When CoGa2Se4 in I-42m is calculated with LDA, the largest spin moment on one atom is 1.911 μB.
We ran HSE06 on nickel tungstate (NiWO4) in P2/c (90° spiral spin structure) and found that its largest spin moment on one atom is 1.696 μB and its energy relative to the parallel start is -1.780 meV per Ni atom. When NiWO4 (P2/c) is measured, the ordered moment is 2.25 μB (single crystal, for Ni, single-crystal neutron diffraction).
We ran HSE06 on LaNiNb2O7F in P4/mmm and found that its largest spin moment on one atom is 1.817 μB.
We ran r2SCAN on gadolinium vanadate (GdVO4) in P4/nbm (ε_[110] = -3%, uniaxial) and found that its largest spin moment on one atom is 6.937 μB, its energy relative to the unstrained cell is 5.136 meV/atom and its uniaxial stress, positive in tension is -4.564 GPa.
When Sr2Mn3As2O2 in I-4m2 (lattice parameters set to Ba2Mn3As2O2 values) is calculated with HSE06, the largest spin moment on one atom is 4.442 μB. As measured, unstrained Sr2Mn3As2O2 (I4/mmm) has an ordered moment of 3.5 μB (for Mn, 4 K, neutron powder diffraction).
When LiLa2FeO6 in R-3 is calculated with r2SCAN (remark: not the ground state), the largest spin moment on one atom is 2.461 μB.
We ran r2SCAN on a 2D slab of cobalt(II) iodide (CoI2) and found that its largest spin moment on one atom is 2.509 μB, its density of states within about 0.2 eV of the Fermi level is 2.288 states/eV per atom and its spin polarisation near the Fermi level is -81.80 %.
We ran HSE06 on Cr2PdTe6 in P-31m (+1% uniaxial strain along [11-20], other dimensions held) and found that its largest spin moment on one atom is 3.173 μB.
When Mg5VO6 in C2/m is calculated with vdW-DF2, the largest spin moment on one atom is 2.580 μB.
We ran PBEsol on Mn2CoAl in F-43m (+1.5% (110) biaxial strain) (remark: doubtful) and found that its largest spin moment on one atom is 2.481 μB, its energy relative to the unstrained cell is 6.236 meV/atom and its mean in-plane stress, positive in tension is 5.725 GPa.
We ran PBEsol+U on CrAlF6 in P4/mmm (spins up-up-down) and found that its largest spin moment on one atom is 2.925 μB.
We ran HSE06 on Ti_{Nb} in LiSc2NbO6 in R3 (1 in every 4 substituted) (remark: doubtful: differences from other cells or methods may come from unequal k-meshes, smearings or other settings) and found that its largest spin moment on one atom is 0.324 μB.
We ran SCAN on NiY2SiO6 in R-3 and found that its largest spin moment on one atom is 1.674 μB.
When PbMoF6 in R-3 is calculated with HSE06, the largest spin moment on one atom is 1.726 μB.
When UPt in Cmcm is calculated with PBEsol (remark: doubtful: a label or description may not fit the structure that was computed), the largest spin moment on one atom is 0.760 μB.
When GdLiS2 in R-3m is calculated with r2SCAN, the largest spin moment on one atom is 6.766 μB.